| crystal | space group | theory | theoretical band gap [eV] | experiment |
|---|---|---|---|---|
| PbTa2V2O11 | R-3m | HSE06 hybrid DFT | 4.14 | PbTa2V2O11 (Cm): band gap = 2.24 eV (powder, UV-vis diffuse reflectance) |